First-principles data

Within r²SCAN+rVV10 with HSE06 band edges, As on Sb's site in Al2SbAs (I-42d) (in the growth that favours it most) is found to have a formation energy with Fermi level at valence band top (charge 0) of 0.02 eV.
Within r2SCAN, amorphous Co52B28Cr20 (remark: a learned potential made the glass) is found to have a harmonic heat capacity (100 K) of 0.218 J/(g K), a harmonic heat capacity (150 K) of 0.325 J/(g K), a harmonic heat capacity (200 K) of 0.394 J/(g K), a harmonic heat capacity (250 K) of 0.439 J/(g K), a harmonic heat capacity (300 K) of 0.469 J/(g K) and a harmonic heat capacity (400 K) of 0.506 J/(g K).
ScHfN2 (P63/mmc) was studied in r2SCAN (remark: the magnetic order is undecided), where its largest atomic moment equals 0.06 μB, its magnetisation equals 0.05 T and its size of the spin polarisation at Fermi level equals 21 %.
AlₓGa₁₋ₓAs (x = 0.625)/AlₓGa₁₋ₓAs (x = 0.8125), coherently strained to (001)-oriented GaAs was studied in HSE06+SOC, where its electron barrier from the first layer into the second equals -0.101 eV, its hole barrier from the first layer into the second equals 0.114 eV, its computed first layer's gap equals 1.955 eV and its computed second layer's gap equals 1.967 eV.
Within r2SCAN, sodalite (Na₄Al₃Si₃O₁₂Cl) (remark: signs depend on the cell's orientation) is found to have a piezoelectric strain coefficient (d14) of 6.8 pC/N.
FeB-type TiSi (Pnma) was studied in r2SCAN, where its shear modulus equals 106 GPa and its Young's modulus equals 259 GPa. In experiments on TiSi (Pnma), the Young's modulus is 255 GPa (polycrystal, nanoindentation at 50 mN).
Within r2SCAN, Ba₂Pd₃Sn (No. 166) is found to have a mean Bader charge (Ba) of 1.16 e, a mean Bader charge (Pd) of -0.71 e and a mean Bader charge (Sn) of -0.20 e.
HfTaGe (No. 62) was studied in r2SCAN, where its unscreened plasma energy of free electrons equals 3.28 eV, its least unscreened plasma energy over polarisations equals 2.58 eV, its lowest plasmon equals 19.53 eV, its sunlight absorbed by an opaque piece equals 47 %, its daylight through a 10 nm film equals 24 % and its width of hyperbolic range equals 0.00 eV.
BaOs₂P₂ (No. 139) was studied in r2SCAN, where its shear modulus equals 52.5 GPa, its Young's modulus equals 135 GPa, its Poisson ratio equals 0.29, its density equals 9.55 g/cm³, its hydrostatic bulk modulus equals 95.5 GPa and its universal anisotropy index equals 1.8.
Ni3PdN (Pm-3m) was studied in r2SCAN, where its field gradient Vzz (Ni) equals 2.28 ×10²¹ V/m², its field gradient's asymmetry (Ni) equals 0.00, its quadrupole coupling size (Ni) equals 8.95 MHz, its highest NQR line (Ni) equals 4.47 MHz and its field gradient Vzz (N) equals 0.00 ×10²¹ V/m².
K₄SiGeSb₄ (No. 23) was studied in SevenNet-0 (machine-learned potential), where its lowest optical phonon at the zone centre (negative if imaginary) equals 37.80 cm⁻¹.
Within r2SCAN, Mg2MoO5 (Cmcm) is found to have a computed band gap of 2.05 eV.
Within r²SCAN+rVV10, KZnSb (No. 194) (for T = 300 K) is found to have a frequency below which heat is carried (50%) of 51 cm-1 and a frequency below which heat is carried (90%) of 107 cm-1.
Within r2SCAN, VZn₂ (No. 139) is found to have a colour CIELAB (L*) of 80, a colour CIELAB (a*) of -1, a colour CIELAB (b*) of 0.00 and a colour CIELAB (C*) of 1.
Mg₂La₂Pd (No. 139) was studied in HISS, where its lowest optical phonon at the zone centre (negative if imaginary) equals 53.17 cm⁻¹.
Within r2SCAN, Ir₁₂Co₂Ni (No. 87) is found to have a computed band gap of 0.00 eV.